DFT results

Compound  Symmetry  Functional  Result  experiment
CoThP  Pnma, orthorhombic  r2SCAN, from the Fermi surface  average plasma frequency ω$_p$ 2.64 eV  -
BeH$_2$B$_2$O$_5$  C2, monoclinic  r2SCAN  magnetic moment 0.0 Bohr magnetons per atom  -
CrFeZnO$_4$ spinel  Imma, orthorhombic  r2SCAN+U  volumetric mass density 5.34 g/cm3; E$_{compound}$ − E$_{competing}$ phases 0 meV per atom  -
lutetium oxyhydride (LuHO)  F-43m, cubic  HSE06  calculated bandgap energy 5.0 eV  -
Pt$_3$MgO$_6$  Cmmm, orthorhombic  r2SCAN+U  magnetic moment 0.0 Bohr magnetons per atom  -
manganese hexafluorozirconate (MnZrF$_6$)  Imma, orthorhombic  r2SCAN+U  magnetic moment 0.0 Bohr magnetons per atom  -
chromium(III) oxide (Cr$_2$O$_3$)  R-3c, rhombohedral  r2SCAN+U+rVV10  calculated smallest direct gap 3.11 eV  Cr2O3 (corundum, R-3c): smallest direct gap = 3.2 eV (film, 300 K, UV-Vis-IR absorption)
CoMnCaGe$_2$  P4/mmm, tetragonal  r2SCAN  volumetric mass density 5.73 g/cm3; E$_{compound}$ − E$_{competing}$ phases 30 meV per atom; cohesive energy per atom 4.00 eV atom⁻¹; N(E$_F$) 0.38 per eV per atom  -